First-principles data

* Na2SiZn (space group Cmcm): DFT-r2SCAN atomic volume 22.6 A^3/atom
* MoS3SeTi (space group Cm): rVV10 atomic volume 19.6 A^3/atom
* HfTeS4 (space group C2/m): rVV10 atomic volume 24.1 A^3/atom
* Al2As3Ga2Sb (space group P3m1): DFT (LDA) atomic volume 23.9 A^3/atom
* C6H18Si2Te (space group C2/c): r²SCAN+rVV10 atomic volume 10.7 A^3/atom
* Cu2Pt (space group Cmcm): DFT-r2SCAN atomic volume 12.9 A^3/atom
* wurtzite magnesium selenide (space group P63mc): HSE06+D3 atomic volume 25.2 A^3/atom
* L12 Ni3Pt, +3% axial strain in the [110] direction: DFT-PBEsol atomic volume 11.8 A^3/atom
* GaMg2Zr (space group I4/mmm): HISS+SOC atomic volume 20.5 A^3/atom
* lithium indium oxide (space group Pnma): r²SCAN+rVV10 atomic volume 10.9 A^3/atom
* lithium bismuthate (space group Pccn): r²SCAN0 atomic volume 11.3 A^3/atom
* Nb4Ru4CN3 (space group P-1): r²SCAN+rVV10 atomic volume 12.0 A^3/atom
* CoSiTi (space group P-62m): r²SCAN+rVV10 atomic volume 12.8 A^3/atom
* In2KNaO2 (space group Cm): DFT-PBEsol atomic volume 20.4 A^3/atom
* AgInTe2 (space group I-42d): r²SCAN+rVV10 atomic volume 33.5 A^3/atom [experiment: volume = 33.02 Å³/atom (diffraction)]
* AcCaMg2 (space group Fm-3m): DFT-r2SCAN atomic volume 33.6 A^3/atom
* AlSe5Sr2Tb (space group Cmc21): r²SCAN+rVV10 atomic volume 26.7 A^3/atom
* B3N2P (space group I-4m2), at 10 GPa: GFN1-xTB (tight binding) atomic volume 7.5 A^3/atom
* GaMn2S8Ti3 (space group R-3m): DFT-PBEsol (remark: not the ground state) atomic volume 18.2 A^3/atom
* AlCo4Mn3 (space group Fmmm): PET-OMat-S (machine-learned potential) atomic volume 11.5 A^3/atom
* AlGaNi2Y2 (space group Pm): DFT-r2SCAN atomic volume 17.8 A^3/atom
* CuZn2 (space group Cmcm): DFT-r2SCAN atomic volume 13.0 A^3/atom
* CrGe2 (space group Fmmm): DFT-r2SCAN atomic volume 13.6 A^3/atom
* Hf2Pd9Y (space group P4/mmm): DFT-r2SCAN atomic volume 16.2 A^3/atom